{"compound": "MgCuAs", "space_group": "No. 63", "method": "PET-MAD, harmonic (on a structure that the potential relaxed and DFT didn't)", "upper edge divided by lower edge of the lowest-frequency gap in the phonon spectrum computed with a machine-learning force field (1 without a gap)": 1.19, "MLIP zero-point energy E_ZPE [meV atom⁻¹]": 29.4, "S_vib (298 K, MLIP) [J/(mol K)]": 104.4, "harmonic heat capacity at 298 K by a learned potential [J/(mol K)]": 70.8}
{"compound": "Ba2LaI2Br5", "space_group": "No. 11", "method": "a learned potential, harmonic, at constant volume, on a structure that the potential relaxed and DFT didn't", "harmonic heat capacity at 298 K by a learned potential [J/(mol K)]": 245}
{"compound": "PdS", "space_group": "No. 131", "method": "GGA-PBEsol", "entropy at 298.15 K [J/(mol K)]": 55.84, "measured": "PdS (P42/m): standard entropy = 46 J/(mol K) (298 K)"}
{"compound": "LaCu2In", "space_group": "Fm-3m", "system": "element: Cu", "method": "r²SCAN, harmonic", "ratio of the frequencies just above and just below the lowest phonon gap in r2SCAN (1 for a gapless spectrum)": 1.24, "ZPVE (r²SCAN) [meV atom⁻¹]": 17.9, "vib. entropy (298 K, r2SCAN) [J/(mol K)]": 186.8, "constant-volume heat capacity at 298 K (r2SCAN, harmonic approximation) [J/(mol K)]": 97.6, "copper phonon band centre ω_av (r2SCAN) [cm^-1]": 85, "one-dimensional root-mean-square displacement of copper at 298 K from r2SCAN [angstrom]": 0.183}
{"compound": "L21 AgAuZn2", "method": "PBEsol, quasi-harmonic to first order, at constant pressure", "C_p at 300 K (PBEsol) [J/(mol K)]": 103.2}
{"compound": "Rb2NiBr6", "space_group": "Fm-3m", "method": "PBEsol, quasi-harmonic to first order, at constant pressure, with the electrons' part, if any", "C_p at 300 K (PBEsol) [J/(mol K)]": 233.1}
{"compound": "Ga2AlP3", "space_group": "No. 119", "method": "PET-OMAD-S (machine-learned potential)", "lowest ω_opt(Γ) (< 0 if imaginary) [cm^-1]": 91.11, "average linear thermal expansion coefficient at 300 K [ppm/K]": 4.116, "mode-averaged Grüneisen parameter at T = 300 K": 0.557, "isobaric heat capacity C_p at T = 300 K [J/(mol K)]": 129.54, "entropy at 298.15 K [J/(mol K)]": 151.74}
{"compound": "Ga3NAs2", "space_group": "No. 119", "method": "PET-OMAD-S (machine-learned potential)", "lowest ω_opt(Γ) (< 0 if imaginary) [cm^-1]": 65.96, "average linear thermal expansion coefficient at 300 K [ppm/K]": 8.754, "mode-averaged Grüneisen parameter at T = 300 K": 1.151, "isobaric heat capacity C_p at T = 300 K [J/(mol K)]": 135.12, "entropy at 298.15 K [J/(mol K)]": 174.36}
{"compound": "tetragonal LaC2", "space_group": "No. 139", "method": "GGA-PBEsol", "lowest ω_opt(Γ) (< 0 if imaginary) [cm^-1]": 289.0, "average linear thermal expansion coefficient at 300 K [ppm/K]": 9.740, "CTE perpendicular to c at 300 K [ppm/K]": 13.40, "CTE ∥ c at 300 K [ppm/K]": 2.415, "mode-averaged Grüneisen parameter at T = 300 K": 1.440, "isobaric heat capacity C_p at T = 300 K [J/(mol K)]": 60.24}
{"compound": "CaZnNF", "space_group": "No. 166", "system": "element: Zn", "method": "PET-OMAD, harmonic (on a structure that the potential relaxed and DFT didn't)", "upper edge divided by lower edge of the lowest-frequency gap in the phonon spectrum computed with a machine-learning force field (1 without a gap)": 1, "MLIP zero-point energy E_ZPE [meV atom⁻¹]": 50.3, "S_vib (298 K, MLIP) [J/(mol K)]": 93.6, "harmonic heat capacity at 298 K by a learned potential [J/(mol K)]": 85.2, "MLIP-predicted mean zinc phonon frequency [cm^-1]": 164, "one-dimensional root-mean-square displacement of zinc at 298 K (MLIP) [angstrom]": 0.086}
{"compound": "H2O", "space_group": "No. 29", "method": "r²SCAN+rVV10, harmonic", "ratio of the frequencies just above and just below the lowest phonon gap in r2SCAN (1 for a gapless spectrum)": 1.7, "ZPVE (r²SCAN) [meV atom⁻¹]": 237.4, "vib. entropy (298 K, r2SCAN) [J/(mol K)]": 31.5}
{"compound": "CaPb3", "space_group": "No. 221", "method": "GGA-PBEsol", "lowest ω_opt(Γ) (< 0 if imaginary) [cm^-1]": 43.46, "average linear thermal expansion coefficient at 300 K [ppm/K]": 20.83, "mode-averaged Grüneisen parameter at T = 300 K": 1.910, "isobaric heat capacity C_p at T = 300 K [J/(mol K)]": 102.92, "entropy at 298.15 K [J/(mol K)]": 208.72}
{"compound": "Mg2Pd5HgTl2", "space_group": "No. 166", "method": "a learned potential, quasi-harmonic to first order, at constant pressure, on a structure that the potential relaxed and DFT didn't", "molar heat capacity C_p at 300 K using a machine-learning force field [J/(mol K)]": 250}
{"compound": "NaMgIn2", "space_group": "No. 129", "method": "PET-MAD, harmonic (on a structure that the potential relaxed and DFT didn't)", "upper edge divided by lower edge of the lowest-frequency gap in the phonon spectrum computed with a machine-learning force field (1 without a gap)": 1, "MLIP zero-point energy E_ZPE [meV atom⁻¹]": 21.5, "S_vib (298 K, MLIP) [J/(mol K)]": 173.2, "harmonic heat capacity at 298 K by a learned potential [J/(mol K)]": 96.8}
{"compound": "NaCl-type NaI", "system": "at 2 GPa", "method": "GGA-PBEsol", "average linear thermal expansion coefficient at 300 K [ppm/K]": 25.96, "mode-averaged Grüneisen parameter at T = 300 K": 1.533, "isobaric heat capacity C_p at T = 300 K [J/(mol K)]": 50.28, "entropy at 298.15 K [J/(mol K)]": 89.98, "measured": "NaI (Fm-3m) at ambient pressure: linear thermal expansion coefficient = 44.7 10⁻⁶/K (300 K), Grüneisen parameter = 1.59 (298.15 K, thermodynamic), heat capacity = 52.09 J/(mol K) (298 K), standard entropy = 98.53 J/(mol K) (298 K)"}
{"compound": "CsCaInTe3", "space_group": "No. 63", "system": "element: Cs", "method": "a learned potential, harmonic, at constant volume, on a structure that the potential relaxed and DFT didn't", "harmonic heat capacity at 298 K by a learned potential [J/(mol K)]": 145.8}
{"compound": "Ca2MgCd3", "space_group": "P63/mmc", "method": "a learned potential, harmonic, at constant volume, on a structure that the potential relaxed and DFT didn't", "harmonic heat capacity at 298 K by a learned potential [J/(mol K)]": 145.2}
{"compound": "Li3Sb", "space_group": "Fm-3m", "method": "GGA-PBEsol", "lowest ω_opt(Γ) (< 0 if imaginary) [cm^-1]": 178.6, "average linear thermal expansion coefficient at 300 K [ppm/K]": 32.09, "mode-averaged Grüneisen parameter at T = 300 K": 1.535, "isobaric heat capacity C_p at T = 300 K [J/(mol K)]": 91.52, "entropy at 298.15 K [J/(mol K)]": 107.88}
{"compound": "ilmenite-type MgGeO3", "space_group": "R-3", "method": "GGA-PBEsol", "lowest ω_opt(Γ) (< 0 if imaginary) [cm^-1]": 197.3, "average linear thermal expansion coefficient at 300 K [ppm/K]": 7.490, "CTE perpendicular to c at 300 K [ppm/K]": 6.678, "CTE ∥ c at 300 K [ppm/K]": 9.114, "mode-averaged Grüneisen parameter at T = 300 K": 1.299, "isobaric heat capacity C_p at T = 300 K [J/(mol K)]": 90.30, "measured": "linear thermal expansion coefficient = 7.77 10⁻⁶/K (333 K, X-ray powder diffraction), linear thermal expansion coefficient = 6.84 10⁻⁶/K (in the basal plane, 315 K, X-ray powder diffraction)"}
{"compound": "AlB2-type TiB2", "method": "GGA-PBEsol", "average linear thermal expansion coefficient at 300 K [ppm/K]": 4.626, "mode-averaged Grüneisen parameter at T = 300 K": 1.274, "isobaric heat capacity C_p at T = 300 K [J/(mol K)]": 43.65, "entropy at 298.15 K [J/(mol K)]": 26.913, "measured": "linear thermal expansion coefficient = 8.1 10⁻⁶/K (AlB2 type), heat capacity = 43.8 J/(mol K) (hexagonal, ceramic, 300 K), standard entropy = 28.5 J/(mol K) (hexagonal, 298 K)"}
{"compound": "InAl3As4", "space_group": "No. 215", "method": "GGA-PBEsol", "lowest ω_opt(Γ) (< 0 if imaginary) [cm^-1]": 66.28, "average linear thermal expansion coefficient at 300 K [ppm/K]": 4.252, "mode-averaged Grüneisen parameter at T = 300 K": 0.558, "isobaric heat capacity C_p at T = 300 K [J/(mol K)]": 180.80, "entropy at 298.15 K [J/(mol K)]": 243.84}
{"compound": "Re2Co21B6", "space_group": "No. 225", "method": "PBEsol, quasi-harmonic to first order, at constant pressure, with the electrons' part, if any", "C_p at 300 K (PBEsol) [J/(mol K)]": 626}
{"compound": "Pt", "space_group": "No. 225", "method": "GGA-PBE", "average linear thermal expansion coefficient at 300 K [ppm/K]": 9.491, "mode-averaged Grüneisen parameter at T = 300 K": 2.636, "isobaric heat capacity C_p at T = 300 K [J/(mol K)]": 26.04, "entropy at 298.15 K [J/(mol K)]": 42.68, "measured": "linear thermal expansion coefficient = 8.9 10⁻⁶/K (99.9% pure), Grüneisen parameter = 2.54 (fcc), heat capacity = 25.9 J/(mol K) (298.15 K, evaluated compilation), standard entropy = 41.6 J/(mol K) (298.15 K, evaluated compilation)"}
{"compound": "Cu2ZrIn", "space_group": "Fm-3m", "method": "r²SCAN, harmonic", "ratio of the frequencies just above and just below the lowest phonon gap in r2SCAN (1 for a gapless spectrum)": 1, "ZPVE (r²SCAN) [meV atom⁻¹]": 25.6, "vib. entropy (298 K, r2SCAN) [J/(mol K)]": 149.2}